Ge4SSe3 (P-1) / r2SCAN+D4 / mass density 4.98 g/cm3 / signed distance to the hull of all other phases (positive above) 21 meV/atom
Bi2SrTe4 (R-3m) / AMSET without the carriers' screening of phonons (r2SCAN's bands fitted to HSE06's, with spin-orbit coupling) / polar optical phonon (POP) fraction of intrinsic electron scattering at 900 K 95 % / thermoelectric power factor (PF) anisotropy ratio, best/worst axis, with electron doping optimised for the best axis (AMSET, T = 900 K) 11.2 / maximum n-type power factor along the best axis at 900 K (AMSET) 14.7 μW/(cm K²) / σ (AMSET, n_e = 10¹⁹ cm⁻³, T = 900 K) 144 S/cm / electron mobility at n = 10¹⁹ cm⁻³ and 900 K (AMSET) 39 cm²/Vs
Al2AuPd2 (P4/mbm) / r2SCAN meta-GGA / interband contribution to ε_2 at 3 eV 15 / interband contribution to ε_2 at 5 eV 5.2
LaAg4ZnAl2 (R-3m) / r2SCAN meta-GGA / perceptual lightness L* 81 / CIE a* -3 / CIELAB yellow-blue coordinate b* 6 / CIE 1976 a,b chroma 7
cubic GeSe / r2SCAN meta-GGA / bulk modulus 61 GPa [measured: GeSe (Pnma): bulk modulus 37.9 GPa]
CuInSe2(101) with a CdGeAs2(101) overlayer, fit 2 / r2SCAN+rVV10 / interface separation work (W_sep) 0.74 J/m2 / shortest interatomic distance across the interface 2.57 Å / interface dipole energy -0.13 eV
Ba4Bi5Sn2 (P2/m) / r2SCAN+rVV10 / number of electrons in occupied 6s states per Bi atom 1.9 / occupied Bi 6s band center relative to the Fermi level -10.64 eV / number of electrons in occupied 6p states per Bi atom 3.8 / occupied Bi 6p band center relative to the Fermi level -2.10 eV
CsTlHfF6 (P312) / r2SCAN with spin–orbit coupling / band gap E_g including spin-orbit coupling (r2SCAN) 5.27 eV
Ba3B2Ti3O12 (P-62m), +0.8% biaxial strain in the (0001) plane / MGGAC / calculated bandgap 2.92 eV
Li2O5Si2 (Ccc2), temperature: 600 K / r2SCAN meta-GGA / κ_L along a 4.2 W/(m K) / b-axis lattice thermal conductivity 3.4 W/(m K) / κ_L along c 5.2 W/(m K)
Ti3TaCo2 (P4/mmm) / r2SCAN meta-GGA / Ti–Co nearest-neighbor distance 2.59 Å / Ti–Ta nearest-neighbor distance 2.88 Å
rhombohedral Al2O3(0001) with a RbYS2(0001) overlayer / r2SCAN+rVV10 / interface separation energy 0.481 J/m2 / shortest interatomic distance across the interface 2.50 Å / interface dipole potential -2.72 eV
MgS3TeZn3 (P3m1) / DFT (PBEsol) / calculated bandgap 0.31 eV
Ga2MgSr4 (R-3m) / r2SCAN meta-GGA (remark: metallic, and in good metals electrons carry most of the heat) / B/G 1.84 / longitudinal sound velocity v_L 3.41 km s⁻¹ / v_t 1.92 km s⁻¹ / Debye sound velocity v_D 2.13 km s⁻¹ / θ_D 194 K / minimal lattice thermal conductivity (k_min) 0.38 W/(m K)
GeK2Se3 (P-1), substitutional Sb on the Ge site (SbGe) / r2SCAN+rVV10 with HSE06 band edges / unpaired electron count at charge +1 0.00 / unpaired electron count at charge 0 1 / unpaired electron count at charge -1 0.00
AuFe2Pd3 (P4/mmm), (001) surface plane, Pd termination above Fe and, on the other side, Au termination above Pd / r2SCAN meta-GGA / γ_avg 1.23 J/m2 / average of the principal surface stresses (mean of both faces, tension positive) 2.2 N/m